Task: estimate the PET-MAD-S 1.6 (machine-learned potential) result for CaF2-type PtGa2 (biaxially strained by -3% in the (110) plane).
Answer: volume 17.2 Å3/atom
Experimentally, unstrained PtGa2 (Fm-3m) has a volume of 17.21 Å³/atom (diffraction).

Task: estimate the r²SCAN+rVV10 result for rhombohedral Cs6InPb8 in R-3, #148.
Answer: volume 47.2 Å3/atom

Task: estimate the GGA-PBE result for monoclinic Mg3Sb2 in C2/m, #12.
Answer: volume 26.4 Å3/atom
Experiment gives Mg3Sb2 (P-3m1) a volume of 26.18 Å³/atom (diffraction).

Q: What does r²SCAN+D4 give for GeAsSe in Cmc21?
A: The volume is 27.7 Å3/atom.
In experiments on GeAsSe (Pnna), the volume is 24.94 Å³/atom (diffraction).

Task: estimate the GGA-PBEsol result for Na2LiAgCl4 in R-3m.
Answer: volume 20.1 Å3/atom

Task: estimate the GGA-PBEsol result for tetragonal GaIn2As2Sb in I-4m2, #119.
Answer: volume 28.3 Å3/atom

Task: estimate the r²SCAN+rVV10 result for monoclinic PbLa4I5 in C2/m, #12.
Answer: volume 39.8 Å3/atom

Task: estimate the GGA-PBE result for CsH4IF4 in R3.
Answer: volume 23.7 Å3/atom